{"formula": "Mg3P2", "sg": "P-3m1", "xc": "r2SCANh", "calculated minimum direct energy gap [eV]": 3.00, "density [g/cc]": 2.31, "signed distance to the hull of all other phases (positive above) [meV/atom]": 38, "experiment": "Mg3P2 (Ia-3): band gap = 1.6 eV (approximate value), density = 2.055 g/cm³"}
{"formula": "C12H8AgN3O3S", "sg": "P-1", "xc": "hybrid DFT (HSE06)", "calculated minimum direct energy gap [eV]": 3.30, "calculated fundamental gap including spin–orbit effects [eV]": 3.15}
{"formula": "SnS2", "sg": "I-42d", "xc": "hybrid DFT (HSE06)", "calculated minimum direct energy gap [eV]": 2.79, "calculated fundamental gap including spin–orbit effects [eV]": 2.78, "experiment": "SnS2 (P-3m1): smallest direct gap = 2.88 eV (optical measurement), optical gap = 2.29 eV (300 K, piezoreflectance)"}
{"formula": "CsPaCl14", "sg": "P1", "xc": "hybrid DFT (HSE06)", "calculated minimum direct energy gap [eV]": 2.64, "calculated fundamental gap including spin–orbit effects [eV]": 2.64, "calculated SOC-corrected minimum direct gap [eV]": 2.64}